r2SCAN gives yttrium dititanate (Y2Ti2O7) in C2/m, monoclinic a 50 K vibrational entropy of 15 J/(mol K), a 100 K vibrational entropy of 56 J/(mol K), a 200 K vibrational entropy of 144 J/(mol K), a 298 K vibrational entropy of 219 J/(mol K), a 600 K vibrational entropy of 383 J/(mol K) and a 1000 K vibrational entropy of 515 J/(mol K). Experimentally, Y2Ti2O7 (Fd-3m) has a standard entropy of 211 J/(mol K) (single crystal, 298.15 K, integrated heat capacity).
r2SCAN gives neodymium oxytelluride (Nd2O2Te) in I4/mmm, tetragonal a 50 K vibrational entropy of 20.0 J/(mol K), a 100 K vibrational entropy of 55.5 J/(mol K), a 200 K vibrational entropy of 111.0 J/(mol K), a 298 K vibrational entropy of 152.0 J/(mol K), a 600 K vibrational entropy of 233.0 J/(mol K) and a 1000 K vibrational entropy of 295.0 J/(mol K).
r2SCAN+U predicts that Y2NiTiO6 in P21/c has a 50 K vibrational entropy of 9 J/(mol K), a 100 K vibrational entropy of 40 J/(mol K), a 200 K vibrational entropy of 118 J/(mol K), a 298 K vibrational entropy of 187 J/(mol K), a 600 K vibrational entropy of 339 J/(mol K) and a 1000 K vibrational entropy of 461 J/(mol K).
r2SCAN gives Zn4MnSe5 in Cm, monoclinic a 50 K vibrational entropy of 50 J/(mol K), a 100 K vibrational entropy of 136 J/(mol K), a 200 K vibrational entropy of 274 J/(mol K), a 298 K vibrational entropy of 366 J/(mol K), a 600 K vibrational entropy of 535 J/(mol K) and a 1000 K vibrational entropy of 661 J/(mol K).
r2SCAN predicts that BaLa2MnS5 in I4/mcm, tetragonal has a 50 K vibrational entropy of 40.5 J/(mol K), a 100 K vibrational entropy of 117.9 J/(mol K), a 200 K vibrational entropy of 237.6 J/(mol K), a 298 K vibrational entropy of 319.5 J/(mol K), a 600 K vibrational entropy of 470.7 J/(mol K) and a 1000 K vibrational entropy of 584.1 J/(mol K).
r2SCAN gives MgGeP2 in P-4m2 a 50 K vibrational entropy of 7.6 J/(mol K), a 100 K vibrational entropy of 27.2 J/(mol K), a 200 K vibrational entropy of 68.0 J/(mol K), a 298 K vibrational entropy of 100.4 J/(mol K), a 600 K vibrational entropy of 165.2 J/(mol K) and a 1000 K vibrational entropy of 214.8 J/(mol K).
r2SCAN predicts that CaBiO2Cl in P21/m has a 50 K vibrational entropy of 16.5 J/(mol K), a 100 K vibrational entropy of 47.0 J/(mol K), a 200 K vibrational entropy of 101.0 J/(mol K), a 298 K vibrational entropy of 141.0 J/(mol K), a 600 K vibrational entropy of 221.0 J/(mol K) and a 1000 K vibrational entropy of 283.5 J/(mol K).
r2SCAN gives CuInAl4Se8 in C2, monoclinic a 50 K vibrational entropy of 63 J/(mol K), a 100 K vibrational entropy of 172 J/(mol K), a 200 K vibrational entropy of 346 J/(mol K), a 298 K vibrational entropy of 469 J/(mol K), a 600 K vibrational entropy of 701 J/(mol K) and a 1000 K vibrational entropy of 876 J/(mol K).
r2SCAN+rVV10 predicts that CuInGeSe4 in I-4, tetragonal has a 50 K vibrational entropy of 40.6 J/(mol K), a 100 K vibrational entropy of 104.3 J/(mol K), a 200 K vibrational entropy of 201.6 J/(mol K), a 298 K vibrational entropy of 266.0 J/(mol K), a 600 K vibrational entropy of 384.3 J/(mol K) and a 1000 K vibrational entropy of 472.5 J/(mol K).
r2SCAN gives cobalt diarsenide (CoAs2) in P21/c, monoclinic a 50 K vibrational entropy of 3.6 J/(mol K), a 100 K vibrational entropy of 18.9 J/(mol K), a 200 K vibrational entropy of 53.1 J/(mol K), a 298 K vibrational entropy of 78.9 J/(mol K), a 600 K vibrational entropy of 128.4 J/(mol K) and a 1000 K vibrational entropy of 165.9 J/(mol K). In the lab, CoAs2 (P21/c) shows a standard entropy of 92.9 J/(mol K) (298 K).
r2SCAN+U predicts that BaMnF4 in Cmc21 has a 50 K vibrational entropy of 21.0 J/(mol K), a 100 K vibrational entropy of 60.6 J/(mol K), a 200 K vibrational entropy of 131.4 J/(mol K), a 298 K vibrational entropy of 182.4 J/(mol K), a 600 K vibrational entropy of 281.4 J/(mol K) and a 1000 K vibrational entropy of 357.0 J/(mol K).
r2SCAN+rVV10 gives RhSb3S8 in R-3m, rhombohedral a 50 K vibrational entropy of 38 J/(mol K), a 100 K vibrational entropy of 115 J/(mol K), a 200 K vibrational entropy of 262 J/(mol K), a 298 K vibrational entropy of 366 J/(mol K), a 600 K vibrational entropy of 565 J/(mol K) and a 1000 K vibrational entropy of 716 J/(mol K).
r2SCAN predicts that gamma-phosphorus(V) nitride (P3N5) in Imm2, orthorhombic has a 50 K vibrational entropy of 1.6 J/(mol K), a 100 K vibrational entropy of 8.0 J/(mol K), a 200 K vibrational entropy of 34.4 J/(mol K), a 298 K vibrational entropy of 66.4 J/(mol K), a 600 K vibrational entropy of 159.2 J/(mol K) and a 1000 K vibrational entropy of 248.0 J/(mol K).
r2SCAN gives MgHgS2 in P-4m2 a 50 K vibrational entropy of 27.2 J/(mol K), a 100 K vibrational entropy of 56.0 J/(mol K), a 200 K vibrational entropy of 104.0 J/(mol K), a 298 K vibrational entropy of 138.4 J/(mol K), a 600 K vibrational entropy of 204.8 J/(mol K) and a 1000 K vibrational entropy of 254.8 J/(mol K).
r2SCAN gives LaPtAlO6 in P312 a 50 K vibrational entropy of 16.2 J/(mol K), a 100 K vibrational entropy of 49.5 J/(mol K), a 200 K vibrational entropy of 117.9 J/(mol K), a 298 K vibrational entropy of 179.1 J/(mol K), a 600 K vibrational entropy of 312.3 J/(mol K) and a 1000 K vibrational entropy of 422.1 J/(mol K).
r2SCAN+rVV10 predicts that Na2Ca3Br8 in C2/m, monoclinic has a 50 K vibrational entropy of 108 J/(mol K), a 100 K vibrational entropy of 248 J/(mol K), a 200 K vibrational entropy of 442 J/(mol K), a 298 K vibrational entropy of 564 J/(mol K), a 600 K vibrational entropy of 786 J/(mol K) and a 1000 K vibrational entropy of 952 J/(mol K).
r2SCAN gives CsHS2O7 in P-1, triclinic a 50 K vibrational entropy of 48 J/(mol K), a 100 K vibrational entropy of 101 J/(mol K), a 200 K vibrational entropy of 180 J/(mol K), a 298 K vibrational entropy of 241 J/(mol K), a 600 K vibrational entropy of 378 J/(mol K) and a 1000 K vibrational entropy of 499 J/(mol K).
r2SCAN+rVV10 gives Na4BaCl6 in Cmcm, orthorhombic a 50 K vibrational entropy of 45 J/(mol K), a 100 K vibrational entropy of 144 J/(mol K), a 200 K vibrational entropy of 300 J/(mol K), a 298 K vibrational entropy of 403 J/(mol K), a 600 K vibrational entropy of 590 J/(mol K) and a 1000 K vibrational entropy of 729 J/(mol K).
r2SCAN+rVV10 gives Ca5MnSe6 in C2/m, monoclinic a 50 K vibrational entropy of 42 J/(mol K), a 100 K vibrational entropy of 148 J/(mol K), a 200 K vibrational entropy of 314 J/(mol K), a 298 K vibrational entropy of 426 J/(mol K), a 600 K vibrational entropy of 630 J/(mol K) and a 1000 K vibrational entropy of 781 J/(mol K).
r2SCAN predicts that Sr4AlRuO8 in Cmmm has a 50 K vibrational entropy of 15 J/(mol K), a 100 K vibrational entropy of 73 J/(mol K), a 200 K vibrational entropy of 196 J/(mol K), a 298 K vibrational entropy of 298 J/(mol K), a 600 K vibrational entropy of 515 J/(mol K) and a 1000 K vibrational entropy of 686 J/(mol K).
r2SCAN+rVV10 predicts that PtTe2S6 in C2/m has a 50 K vibrational entropy of 35.1 J/(mol K), a 100 K vibrational entropy of 92.7 J/(mol K), a 200 K vibrational entropy of 199.8 J/(mol K), a 298 K vibrational entropy of 277.2 J/(mol K), a 600 K vibrational entropy of 426.6 J/(mol K) and a 1000 K vibrational entropy of 539.1 J/(mol K).
r2SCAN+U predicts that Mg2MnNbO6 in P1 has a 50 K vibrational entropy of 5 J/(mol K), a 100 K vibrational entropy of 27 J/(mol K), a 200 K vibrational entropy of 96 J/(mol K), a 298 K vibrational entropy of 162 J/(mol K), a 600 K vibrational entropy of 311 J/(mol K) and a 1000 K vibrational entropy of 432 J/(mol K).
r2SCAN+rVV10 predicts that TaSe3 in P21/m has a 50 K vibrational entropy of 14.0 J/(mol K), a 100 K vibrational entropy of 46.0 J/(mol K), a 200 K vibrational entropy of 100.4 J/(mol K), a 298 K vibrational entropy of 136.8 J/(mol K), a 600 K vibrational entropy of 204.8 J/(mol K) and a 1000 K vibrational entropy of 255.2 J/(mol K).
r2SCAN+rVV10 predicts that MgInGaSe4 in I-4 has a 50 K vibrational entropy of 37.1 J/(mol K), a 100 K vibrational entropy of 96.6 J/(mol K), a 200 K vibrational entropy of 190.4 J/(mol K), a 298 K vibrational entropy of 254.1 J/(mol K), a 600 K vibrational entropy of 371.7 J/(mol K) and a 1000 K vibrational entropy of 459.9 J/(mol K).
r2SCAN+U gives potassium tetrafluorocobaltate(II) (K2CoF4) in C2/m, monoclinic a 50 K vibrational entropy of 17.5 J/(mol K), a 100 K vibrational entropy of 65.1 J/(mol K), a 200 K vibrational entropy of 149.1 J/(mol K), a 298 K vibrational entropy of 209.3 J/(mol K), a 600 K vibrational entropy of 325.5 J/(mol K) and a 1000 K vibrational entropy of 413.0 J/(mol K).
r2SCAN gives tetragonal MnFeAs in P4/nmm, tetragonal a 50 K vibrational entropy of 7.2 J/(mol K), a 100 K vibrational entropy of 29.1 J/(mol K), a 200 K vibrational entropy of 68.4 J/(mol K), a 298 K vibrational entropy of 95.4 J/(mol K), a 600 K vibrational entropy of 146.1 J/(mol K) and a 1000 K vibrational entropy of 183.9 J/(mol K).
r2SCAN gives Hf3Nb2Ga3 in P63/mcm, hexagonal a 50 K vibrational entropy of 25.6 J/(mol K), a 100 K vibrational entropy of 92.0 J/(mol K), a 200 K vibrational entropy of 200.8 J/(mol K), a 298 K vibrational entropy of 274.4 J/(mol K), a 600 K vibrational entropy of 409.6 J/(mol K) and a 1000 K vibrational entropy of 510.4 J/(mol K).
r2SCAN predicts that Ag2W2O7 in P-1 has a 50 K vibrational entropy of 38 J/(mol K), a 100 K vibrational entropy of 98 J/(mol K), a 200 K vibrational entropy of 199 J/(mol K), a 298 K vibrational entropy of 277 J/(mol K), a 600 K vibrational entropy of 441 J/(mol K) and a 1000 K vibrational entropy of 574 J/(mol K).
r2SCAN+rVV10 gives BaTb2S4 in Pnma a 50 K vibrational entropy of 27.3 J/(mol K), a 100 K vibrational entropy of 81.2 J/(mol K), a 200 K vibrational entropy of 172.9 J/(mol K), a 298 K vibrational entropy of 235.9 J/(mol K), a 600 K vibrational entropy of 353.5 J/(mol K) and a 1000 K vibrational entropy of 441.7 J/(mol K).
r2SCAN+rVV10 predicts that Ag2SnCl6 in R-3, rhombohedral has a 50 K vibrational entropy of 67.5 J/(mol K), a 100 K vibrational entropy of 151.2 J/(mol K), a 200 K vibrational entropy of 274.5 J/(mol K), a 298 K vibrational entropy of 356.4 J/(mol K), a 600 K vibrational entropy of 509.4 J/(mol K) and a 1000 K vibrational entropy of 622.8 J/(mol K).
r2SCAN+U gives Ni2V2O7 in P21/c a 50 K vibrational entropy of 8 J/(mol K), a 100 K vibrational entropy of 40 J/(mol K), a 200 K vibrational entropy of 121 J/(mol K), a 298 K vibrational entropy of 192 J/(mol K), a 600 K vibrational entropy of 351 J/(mol K) and a 1000 K vibrational entropy of 483 J/(mol K).
r2SCAN gives Fe6Si2B in P-62m, hexagonal a 50 K vibrational entropy of 8.1 J/(mol K), a 100 K vibrational entropy of 44.1 J/(mol K), a 200 K vibrational entropy of 131.4 J/(mol K), a 298 K vibrational entropy of 201.6 J/(mol K), a 600 K vibrational entropy of 345.6 J/(mol K) and a 1000 K vibrational entropy of 457.2 J/(mol K).